Simulation summary

DFT-r2SCAN run on B1 In2 O1 Y6 in Fm3̄m finished: real part of the relative permittivity at 633 nm = 7.9, imaginary part of the dielectric function at 633 nm = 17
r²SCAN+U run on Cl6 Co1 Pu1 Tl1 in Cc finished: net magnetization = 0.00 μB/atom
DFT-r2SCAN run on Na₂S·5H₂O (100) in Cmcm finished: E_vac − E_VBM = 4.33 eV
DFT-r2SCAN run on LaPdCd2 in Cmcm finished: intraband plasma frequency = 3.40 eV, root mean square (RMS) electron velocity on the Fermi surface = 5.00 ×10⁵ m/s, interconnect figure of merit ρλ = 22.9 ×10⁻¹⁶ Ω m², smallest principal plasma frequency = 2.41 eV, largest intraband plasma frequency = 4.38 eV, resistivity × MFP along the best axis = 14.2 ×10⁻¹⁶ Ω m²
r²SCAN+rVV10 run on Ge1 O3 Sn1 in R3̄, at 300 K finished: phonon frequency at 50% of cumulative κ_lat (grain size 100 nm) = 72 cm-1, phonon frequency at 90% of cumulative κ_lat (grain size 100 nm) = 222 cm-1
r²SCAN+U run on F6 Mg1 O2 V2 in P1 finished: mean atomic volume = 13.6 Å³/atom
r²SCAN+rVV10 run on C₁₆H₁₂NiO₁₂ in P1̄ finished: net magnetization = 0.05 μB/atom
DFT-r2SCAN run on Sc5Cu4Al in P4/mmm finished: enthalpy of formation = -0.31 eV atom⁻¹
DFT-HSE06 run on CdH10C8O12 in P-1 finished: calculated Eg = 4.10 eV
DFT-r2SCAN run on Ir1 La2 Sr1 Y1 in P4/mmm finished: electric field gradient (EFG) Vzz at yttrium nuclei = -16.7 ×10²¹ V/m², EFG asymmetry parameter η at the Y site = 0.00
DFT-r2SCAN run on N4 Na2 Nb1 P1 in I4̄ finished: n-type DOS effective mass = 1.2 m0, effective conduction band density of states (300 K) = 3.1e+19 per cm³, energy separation between the two lowest conduction bands = 0.74 eV, hole eff. mass = 2.1 m0, valence band DOS mass = 5.4 m0, effective valence band density of states (300 K) = 3.1e+20 per cm³
r²SCAN+U run on Fe1 O24 P6 W3 in P1 finished: n-type DOS effective mass = 4.5 m0, effective conduction band density of states (300 K) = 2.4e+20 per cm³, energy distance to the next-lowest conduction band with the same spin orientation = 0.02 eV, spin splitting between the conduction band edges = 0.56 eV, hole eff. mass = 15 m0, valence band DOS mass = 5.9 m0
DFT-r2SCAN run on CaCu2AsSb in P3m1 finished: DOS within ~0.2 eV of EF = 0.445 states/eV per atom
DFT-PBEsol run on As1 Ga5 N2 P2 in C2, Imm2 order (remark: doubtful: it relaxed to a cell whose proportions differ from the given one's by over 8%) finished: mean atomic volume = 16.6 Å³/atom
r²SCAN+rVV10 run on Au1 Bi1 O3 in Pnma finished: magnitude of the Bi quadrupole coupling constant = 94.9 MHz, maximum bismuth nuclear quadrupole resonance (NQR) frequency = 14.8 MHz
DFT-r2SCAN run on Ba1 Cu2 Ge1 in Pmmn finished: net magnetization = 0.00 μB/atom
r²SCAN+U run on Ba2 O6 U1 Y1 in I4/m finished: shortest U–O bond length = 2.16 angstrom, shortest Y–O bond length = 2.25 angstrom, shortest Ba–O bond length = 2.79 angstrom
DFT-r2SCAN run on double perovskite Ca₂ScTaO₆ finished: average QTAIM charge of Ca = 1.60 e, average QTAIM charge of Sc = 2.11 e, average QTAIM charge of Ta = 3.00 e, average QTAIM charge of O = -1.38 e
DFT-r2SCAN run on Al8 C3 N4 in R3̄m, nitrogen-site hydrogen (site 2 of 2), 1 in 12 finished: length of lattice vector a = 3.227 angstrom, unit-cell edge length c = 55.10 angstrom, relative change in volume per atom = 0.783 %
DFT-HSE06 run on Ruddlesden–Popper SrPr₂Al₂O₇ (remark: 4f levels left out) finished: calculated Eg^dir = 4.96 eV
MVS run on Au1 Cl1 Cs2 in Cmcm finished: calculated Eg = 0.56 eV
r²SCAN+rVV10 run on Cs4 Te4 V1 in P4₂/nmc finished: mean Cs Bader volume = 43.2 Å³, mean V Bader volume = 13.1 Å³, mean Te Bader volume = 59.4 Å³
DFT-HSE06 run on δ-AuSn in P63/mmc, +2% uniaxial strain along [1-100] finished: mean atomic volume = 23.0 Å³/atom [expt.: unstrained AuSn (P63/mmc): volume = 22.35 Å³/atom (diffraction)]
DFT-r2SCAN run on Sr2YMnS5 in Cmc21, at 300 K finished: κ_lat = 1.4 W m⁻¹ K⁻¹, kL (no isotope scattering) = 1.4 W m⁻¹ K⁻¹, lattice thermal conductivity at a grain size of 100 nm = 1.2 W m⁻¹ K⁻¹, lattice contribution to the thermal diffusivity = 0.89 mm²/s, isochoric heat capacity per unit volume = 1.61 MJ/(m³ K), heat-capacity-weighted anharmonic linewidth-to-frequency ratio in percent = 3.0